Computed values

formula  space group  system  expt.  method  remark  result
La₄Ga₂O₉  No. 14  -  -  r2SCAN  -  electron DOS effective mass 0.55 m0; effective density of states for electrons at T = 300 K 1e+19 cm⁻³; energy offset of the second conduction band from the first 0.68 eV; effective mass of holes 15 m0; valence-band density-of-states effective mass 14 m0; effective density of states in the valence band at 300 K 1.3e+21 cm⁻³
VSbSe  C2/m  -  -  r²SCAN+rVV10  -  V 3d contribution to N(EF) in states per eV per V atom 0.83; Sb 5s contribution to N(EF) in states per eV per Sb atom 0.006; Sb 5p contribution to N(EF) in states per eV per Sb atom 0.21; Se 4p contribution to N(EF) in states per eV per Se atom 0.071
NdRhSi₂  No. 63  -  -  r2SCAN  -  imaginary part of the interband dielectric function at 3 eV 11; imaginary part of the interband dielectric function at 5 eV 8.3
2H-CuInO2  P63/mmc  (10-10) surface  -  r2SCAN  -  γ_surf 0.85 J/m2
CuGe₂P₃  No. 44  temperature: 300  CuGe2P3 (phase not stated): thermal conductivity = 3.76 W/(m K) (300 K)  Boltzmann equation in PET-MAD, on a structure that the potential relaxed and DFT didn't  -  κC/(κP + κC) at 300 K (phonon BTE, ML potential) 0.43 %; proportion of heat-carrying phonon scattering due to 4-phonon interactions at 300 K (Peierls-Boltzmann equation, machine-learning force field) 13.5 %; phonon mean free path at 50% cumulative lattice thermal conductivity at 300 K (BTE, machine-learning potential) 198.9 nm; a-axis lattice thermal conductivity at 300 K (BTE, machine-learned potential) 26.28 W m-1 K-1; b-axis lattice thermal conductivity at 300 K (machine-learned interatomic potential, phonon BTE) 25.80 W m-1 K-1; κL,c(300 K) from MLIP + phonon BTE 25.15 W m-1 K-1
Sb₂SSeI₂  No. 6  -  -  rVV10  -  a 6.470 Å; b-axis length 4.177 Å; unit-cell parameter c 7.591 Å
Cd₂ZnPuO₆  No. 146  -  -  r²SCAN shifted to the HSE06 gap  -  refractive index for 589 nm light polarised normal to the c axis 2.40; index of refraction for c-polarized light (589 nm) 2.31
BiAlAsO₆  No. 163  -  -  r²SCAN + SOC  The undoped crystal's own electrons and holes change the coefficient by 10 μV/K or more up to 10²¹ per cm³ at 300 K, up to 10²¹ at 600 K and up to 10²¹ at 900 K, and the second set's often at heavier doping and lower temperature too. Those values hang on the overlap, and on giving electrons and holes the same relaxation time. r2SCAN can close a real gap. HSE06 gives these bands no gap  intrinsic a-axis conductivity per unit relaxation time (σa/τ) at T = 300 K 87 ×10¹⁸ per Ω m s; intrinsic a-axis conductivity per unit relaxation time (σa/τ) at T = 600 K 100 ×10¹⁸ per Ω m s; intrinsic a-axis conductivity per unit relaxation time (σa/τ) at T = 900 K 110 ×10¹⁸ per Ω m s; intrinsic σ/τ along c at 300 K 170 ×10¹⁸ per Ω m s; intrinsic σ/τ along c at 600 K 190 ×10¹⁸ per Ω m s; intrinsic σ/τ along c at 900 K 200 ×10¹⁸ per Ω m s
Fr₂KScF₆  No. 225  -  -  r2SCAN  -  single-crystal elastic constant C11 69.7 GPa; single-crystal elastic constant C12 20.9 GPa; single-crystal elastic constant C44 15.3 GPa
ScNbIn  I4mm  -  -  PBEsol+DMFT  -  maximum long-time d-shell magnetic moment in the paramagnetic phase 0.282 Bohr magnetons; highest instantaneous on-site magnetic moment of the d electrons 1.839 Bohr magnetons; quasiparticle mass enhancement factor m*/mb 1.176
Ta₄Pd₄AgAu₃  No. 5  -  -  PBEsol  -  ρ 16.06 g cm⁻³; mean NN distance 2.784 Å; a 9.429 Å; b-axis length 8.400 Å; unit-cell parameter c 4.906 Å; interaxial angle β in the conventional cell 100.3 deg
IrRh₂Al₈  No. 1  -  -  PBEsol+DMFT  -  maximum long-time d-shell magnetic moment in the paramagnetic phase 0.037 Bohr magnetons; highest instantaneous on-site magnetic moment of the d electrons 1.106 Bohr magnetons
LuMoN₃  No. 40  -  -  PET-OMat-S (machine-learned potential)  -  softest optical mode frequency at q = 0 (negative if unstable) 68.74 cm-1
YbGa2H2  P-3m1  -  -  r2SCAN  -  Yb 5d contribution to N(EF) in states per eV per Yb atom 0.089; Yb 4f contribution to N(EF) in states per eV per Yb atom 0.34; Ga 4s contribution to N(EF) in states per eV per Ga atom 0.005; Ga 4p contribution to N(EF) in states per eV per Ga atom 0.070; H 1s contribution to N(EF) in states per eV per H atom 0.011
ZrNb₂Fe₅ (022̄1) surface  No. 160  -  -  r2SCAN  -  γ_surf 2.49 J/m2
Co₃Sn₂S₂  No. 166  -  band gap = 0 eV (a metal, no gap)  BLYP  -  theoretical band gap 0.00 eV